## MgZn$_2$O$_3$ (space group Immm), n-type carriers
HSE06 + spin-orbit coupling results
highest power factor over relaxation time (300 K): 2.2 ×10¹⁰ W/(m K² s)
highest power factor over relaxation time (600 K): 6.0 ×10¹⁰ W/(m K² s)
highest power factor over relaxation time (900 K): 11 ×10¹⁰ W/(m K² s)

## Ba$_2$ScTaO$_6$ (space group P4/mmm)
LAK results
energy of formation: -3.54 eV per atom

## La$_4$N$_2$Se$_3$ (space group C2/c), Mn$_{La}$ defect, site 8f at 0.16 0.42 0.57
r2SCAN+rVV10 with HSE06 band edges results
remark: further charges may be stable
zero phonon line (electron capture at charge 0): 1.28 eV
relaxation energy (electron capture at charge 0): 0.67 eV
mean phonon energy (electron capture at charge 0): 50 meV
lower bound on the Huang Rhys factor (electron capture at charge 0): 13.4
classical barrier to nonradiative capture (electron capture at charge 0): 0.14 eV
emission peak if radiative (electron capture at charge 0): 0.61 eV

## Sc$_2$Ti$_3$Ga$_4$ (space group P2$_1$/c)
r2SCAN results
shear modulus: 60.1 GPa
Young's modulus: 151 GPa
Poisson ratio: 0.26
density: 5.28 g/cm³
hydrostatic bulk modulus: 104 GPa
universal anisotropy index: 0.25

## B$_3$AsSe$_2$ (space group R3m)
r2SCAN+rVV10 results
volume: 15.4 Å³ per atom

## RaEuF5 (space group C2/c)
r2SCAN shifted to the HSE06 gap results
onset of direct absorption at 1 per μm: 5.27 eV
calculated onset above band gap: 0.01 eV
onset of direct absorption at 10 per μm: 6.71 eV
direct absorption at 589 nm: 0.00 per μm
efficiency of an ideal solar cell 0.5 μm thick by direct absorption: 0.0 %

## Zr$_2$Mn$_3$Al (space group C2/m)
r2SCAN results
energy of formation: -0.29 eV per atom

## Ba$_2$BiInS$_5$ (space group Cmc2$_1$)
HSE06 results
lattice constant a: 4.165 Å
lattice constant b: 18.522 Å
lattice constant c: 12.905 Å
measured: a = 4.253, b = 18.252, c = 12.685 Å (293 K, diffraction, on the paper's own axes)

## Cr$_3$SnGe$_2$ (space group P6/mmm)
SevenNet-l3i5 (machine-learned potential) results
elastic constant C44: 45.86 GPa
Poisson's ratio (Hill average): 0.322
longitudinal speed of sound in a polycrystal: 5.541 km/s
transverse speed of sound in a polycrystal: 2.837 km/s
elastic Debye temperature: 373.7 K

## HfMoZn4 (space group F-43m), (311) surface
r2SCAN results
surface energy: 1.97 J/m²

## Na$_2$CuMnBr$_6$ (space group P1)
r2SCAN+U+rVV10 results
nearest neighbours (Cu–Br): 2.45 Å
nearest neighbours (Mn–Br): 2.62 Å
nearest neighbours (Na–Br): 2.79 Å

## Ti$_2$VO$_6$ (space group P2$_1$)
r2SCAN+U results
density: 4.36 g/cm³
energy above competing phases: 16 meV/atom